r²SCAN run on CoSn [P6/mmm] finished: cell volume per atom = 17.1 Å3/atom
PBEsol run on AsBeGeP [Cc] finished: cell volume per atom = 18.4 Å3/atom
HSE06 run on ordered In0.2Al0.2Ga0.6P0.2As0.8 [Cm] finished: cell volume per atom = 23.4 Å3/atom
r²SCAN run on Ba2ClInO3 [P4/nmm] finished: cell volume per atom = 19.3 Å3/atom
PBEsol run on Co3Pt2 intermetallic [P-3m1], biaxially strained by -0.75% in the (0001) plane finished: cell volume per atom = 12.5 Å3/atom
HSE06 run on PbCdSn2Sb4 (lead cadmium tin antimonide) [I-4], biaxially strained by +0.8% in the (001) plane finished: cell volume per atom = 38.0 Å3/atom
PBEsol run on CaAuLi intermetallic [Imm2], under 4.5 GPa finished: cell volume per atom = 19.5 Å3/atom
PBEsol run on AuAg2Zn intermetallic [I-4m2] finished: cell volume per atom = 16.0 Å3/atom
r2SCAN+rVV10 run on BeHSbSr [P3m1], ε_[0001] = +1.5%, uniaxial finished: cell volume per atom = 19.2 Å3/atom
r2SCANh run on cotunnite-type S2Th finished: cell volume per atom = 22.6 Å3/atom [experiment: volume = 22.29 Å³/atom (diffraction)]
r²SCAN run on B2 MgAg [Pm-3m] finished: cell volume per atom = 18.0 Å3/atom [experiment: volume = 18.00 Å³/atom (diffraction)]
PET-OMat-S (machine-learned potential) run on Hf2Nb2Si4TaTi [P2/m] finished: cell volume per atom = 16.5 Å3/atom
PBEsol+U run on rhombohedral CuO2Sc, biaxially strained by +1.5% in the (11-20) plane finished: cell volume per atom = 12.8 Å3/atom [experiment: unstrained CuO2Sc (R-3m): volume = 12.75 Å³/atom (diffraction)]
PBEsol run on Hf3Pt2FeAl3 intermetallic [P-62m] finished: cell volume per atom = 16.5 Å3/atom
r²SCAN run on Ba2Ag3Zn4Al intermetallic [P-4m2] finished: cell volume per atom = 23.1 Å3/atom
r²SCAN run on ordered TiPtNiIn0.5Al0.5 [P-4m2], under 3 GPa finished: cell volume per atom = 14.4 Å3/atom